DFT (r2SCAN) run on SnAg₃Se₃ in R-3, No. 148 finished: elastic constant C15 = 4.5 GPa
DFT (r2SCAN) run on MnBaPF in P4/nmm, No. 129 finished: elastic constant C11 = 115 GPa, elastic constant C12 = 18.5 GPa, elastic constant C13 = 40.1 GPa, elastic constant C33 = 88.1 GPa, elastic constant C44 = 36.6 GPa, elastic constant C66 = 33.1 GPa
DFT (r2SCAN) run on PbFCl-type strontium fluorobromide finished: elastic constant C11 = 84.6 GPa, elastic constant C12 = 27.0 GPa, elastic constant C13 = 33.7 GPa, elastic constant C33 = 42.7 GPa, elastic constant C44 = 28.6 GPa, elastic constant C66 = 31.0 GPa; vs measured: C11 88.7 GPa, C13 35 GPa, C33 53.3 GPa
r2SCAN+rVV10 run on Ca6Bi2AsP in P21/c finished: elastic constant C44 = 24.8 GPa, elastic constant C55 = 19.1 GPa, elastic constant C66 = 24.9 GPa, elastic constant C15 = 0.2 GPa, elastic constant C25 = 0.7 GPa, elastic constant C35 = -1.0 GPa
r2SCAN+rVV10 run on C12H12Cl3N2Sb in P-1 finished: elastic constant C11 = 49.0 GPa, elastic constant C12 = 31.8 GPa, elastic constant C13 = 5.1 GPa, elastic constant C22 = 35.2 GPa, elastic constant C23 = 8.8 GPa, elastic constant C33 = 14.4 GPa
DFT (r2SCAN) run on Mg₆SeS₅ in C2/m, No. 12 finished: elastic constant C46 = -3.2 GPa
DFT (r2SCAN) run on Ga₈FeLu₂ in P4/mmm, No. 123 finished: elastic constant C11 = 162 GPa, elastic constant C12 = 29.5 GPa, elastic constant C13 = 50.5 GPa, elastic constant C33 = 160 GPa, elastic constant C44 = 50.9 GPa, elastic constant C66 = 41.9 GPa
DFT (r2SCAN) run on LiH₂C₅O₄ in P-1, No. 2 finished: elastic constant C11 = 33.9 GPa, elastic constant C12 = 16.1 GPa, elastic constant C13 = 13.4 GPa, elastic constant C22 = 52.2 GPa, elastic constant C23 = 23.0 GPa, elastic constant C33 = 35.6 GPa